CoNiTa (Cmcm) was studied in PBEsol+DMFT, where its electronic specific heat coefficient Cel/T equals 6.198 mJ/(mol K²).

MgNi5 (P-62m) was studied in PBEsol+DMFT, where its electronic specific heat coefficient Cel/T equals 73.02 mJ/(mol K²).

Al3Ru2 (I4/mmm) ((110)-plane biaxial strain: -4.5%) was studied in PBEsol+DMFT, where its electronic specific heat coefficient Cel/T equals 2.885 mJ/(mol K²).

Within PBEsol+DMFT, AlCr4Mn (F-43m) is found to have an electronic specific heat coefficient Cel/T of 52.608 mJ/(mol K²).

NiTi3 (P4/mmm) was studied in PBEsol+DMFT, where its electronic specific heat coefficient Cel/T equals 12.048 mJ/(mol K²).

Within PBEsol+DMFT, AlIrRhSc (I-4m2) is found to have an electronic specific heat coefficient Cel/T of 0.976 mJ/(mol K²).

Within PBEsol+DMFT, ordered Hf0.5Ti0.5Ta2 (F-43m) (constrained to the HfZrTa4 lattice) is found to have an electronic specific heat coefficient Cel/T of 19.482 mJ/(mol K²).

Within PBEsol+DMFT, 1T-PdSe2 (P-3m1) is found to have an electronic specific heat coefficient Cel/T of 3.279 mJ/(mol K²).

Co2Nb3Ge4 (C2/m) was studied in PBEsol+DMFT, where its electronic specific heat coefficient Cel/T equals 32.706 mJ/(mol K²).

Within PBEsol+DMFT, FeS (P63/mmc) is found to have an electronic specific heat coefficient Cel/T of 8.014 mJ/(mol K²). When FeS (P4/nmm) is measured, the Sommerfeld coefficient is 3.8 mJ/(mol K²) (from 0.4 to 15 K, from the heat capacity, on crystals).

Within PBEsol+DMFT, GaPtV(110) surface (I4mm) (3.9 Å slab) is found to have an electronic specific heat coefficient Cel/T of 14.019 mJ/(mol K²).

Al4Ni3Pd (R3) was studied in PBEsol+DMFT, where its electronic specific heat coefficient Cel/T equals 7.096 mJ/(mol K²).